{"formula": "Gd₂CSe", "sg": "R3̄m", "xc": "r2SCAN", "ρ [g/cm³]": 8.04, "E_coh per atom [eV/atom]": 5.85, "Fermi-level density of states [per eV per atom]": 0.02}
{"formula": "Ba2PtO", "sg": "P63/mmc", "xc": "r2SCAN", "total magnetic moment per atom [Bohr magnetons per atom]": 0.0}
{"formula": "skutterudite CoSb₃", "experiment": "density = 7.64 g/cm³ (skutterudite)", "xc": "r2SCAN", "ρ [g/cm³]": 7.59, "formation energy with respect to competing phases [meV per atom]": -74, "E_coh per atom [eV/atom]": 3.23}
{"formula": "kotulskite (PdTe)", "sg": "P6₃/mmc", "experiment": "resistivity = 61.7 μΩ cm (NiAs-type hexagonal, single crystal, 300 K, four-probe resistivity), electron–phonon coupling constant = 0.7 (polycrystal, by McMillan's formula, McMillan formula from Tc and a Debye temperature of 200 K)", "xc": "PBEsol", "lowest ω_opt(Γ) (< 0 if imaginary) [cm⁻¹]": 77.96, "ab-plane electron-phonon resistivity at 300 K [μΩ cm]": 25.24, "phonon-limited resistivity along the c axis at 300 K [μΩ cm]": 16.83, "electron-phonon mass enhancement parameter λ": 0.640, "300 K electron mean free path [nm]": 5.598}
{"formula": "PbPd₉Mg₂", "sg": "I4mm", "xc": "r2SCAN", "total magnetic moment per atom [Bohr magnetons per atom]": 0.0}
{"formula": "zinc blende CdTe", "case": "-1.2% equibiaxial strain in (001)", "experiment": "unstrained CdTe (F-43m): hole mass = 0.72 m_e", "xc": "PBE+D3(BJ)+SOC", "harmonic average of the effective mass of holes over crystal directions [m_e]": 0.094}
{"formula": "Fe₄SrO₇", "sg": "P312", "xc": "r2SCAN", "average volume per atom [Å^3/atom]": 13}
{"formula": "delafossite GaCuO₂", "case": "+2.4% equibiaxial strain in (0001)", "experiment": "unstrained GaCuO2 (R-3m): band gap = 2.55 eV (powder, optical absorption)", "xc": "PBEsol", "computed band gap Eg [eV]": 0.8}
{"formula": "LiH2PO4", "sg": "P2/c", "experiment": "LiH2PO4 (Pna21): density = 2.03 g/cm³", "xc": "r2SCAN+D4", "ρ [g/cm³]": 2.29}
{"formula": "IrSb₂", "sg": "P2₁/c", "xc": "r2SCAN+rVV10", "total magnetic moment per atom [Bohr magnetons per atom]": 0.0}
{"formula": "BiF3", "sg": "P63/mmc", "experiment": "BiF3 (phase not stated): density = 8.3 g/cm³, cohesive energy = 3.47 eV per atom (heats of formation)", "xc": "r2SCAN+rVV10", "ρ [g/cm³]": 8.67, "formation energy with respect to competing phases [meV per atom]": 34, "E_coh per atom [eV/atom]": 3.94}
{"formula": "half-Heusler AlLiSi", "xc": "HSE06", "computed lowest direct bandgap [eV]": 2.342}
{"formula": "YInScN₃", "sg": "P3m1", "xc": "PBEsol", "average electron effective mass [m_e]": 0.47}
{"formula": "ZrFe₃Sr₄O₁₂", "sg": "R3̄", "xc": "r2SCAN+U", "total magnetic moment per atom [Bohr magnetons per atom]": 0.6}
{"formula": "GaSrGeH", "sg": "P3m1", "xc": "GW (G0W0@PBEsol)", "computed band gap Eg [eV]": 0.9}
{"formula": "RbBiMo2O8", "sg": "C2/c", "xc": "r2SCAN+rVV10", "formation energy from the elements [eV/atom]": -2.1}
{"formula": "AgLiCl₂", "sg": "P4/mmm", "xc": "PBE", "harmonic average of the effective mass of holes over crystal directions [m_e]": 0.710, "AgCl–LiCl mixing energy (Fm3̄m endmembers as reference) [meV per atom]": 32.75}
{"formula": "SnPbS₂", "sg": "Pmc2₁", "xc": "r2SCAN", "average electron effective mass [m_e]": 0.22}
{"formula": "Y₂CaTe₄", "sg": "P3̄m1", "xc": "r2SCAN+rVV10", "ρ [g/cm³]": 4.87, "formation energy with respect to competing phases [meV per atom]": 67, "E_coh per atom [eV/atom]": 4.68}
{"formula": "B2 AlRu", "case": "pressurized to 6 GPa", "experiment": "AlRu (Pm-3m) at ambient pressure: a = 2.992 Å (diffraction); AlRu (CsCl type (B2), Pm-3m) at ambient pressure: density = 7.87 g/cm³ (theoretical density)", "xc": "PBEsol", "cell parameter a [Å]": 2.950, "ρ [g/cm³]": 8.282, "mean nearest-neighbour distance [Å]": 2.555, "shortest center-to-vertex distance in the Al coordination polyhedron [Å]": 2.555, "longest Al–neighbour distance in the first coordination sphere [Å]": 2.555, "dilatation ΔV/V [%]": -2.526}
{"formula": "CoZrB₄", "sg": "Cmmm", "case": "spin-restricted", "xc": "r2SCAN", "average volume per atom [Å^3/atom]": 9}
{"formula": "ScBiSTe₂", "sg": "R3m", "case": "two-dimensional structure, number of layers: 2", "xc": "PBE+D3(BJ)", "cleavage energy Ecl [J m-2]": 0.8}
{"formula": "C15 Au₂Na", "xc": "PBEsol", "density of states within about 0.2 eV of the Fermi energy [states/eV per atom]": 0.228, "VRH shear modulus G [GPa]": 32.33, "VRH Young's modulus [GPa]": 86.37, "elastic tensor component C11 [GPa]": 118.4, "elastic tensor component C12 [GPa]": 72.48, "elastic tensor component C44 [GPa]": 40.65}
{"formula": "AuBaSb", "sg": "P6₃/mmc", "xc": "PBEsol", "remark": "without LO-TO splitting", "highest optical phonon frequency at Γ [cm⁻¹]": 144}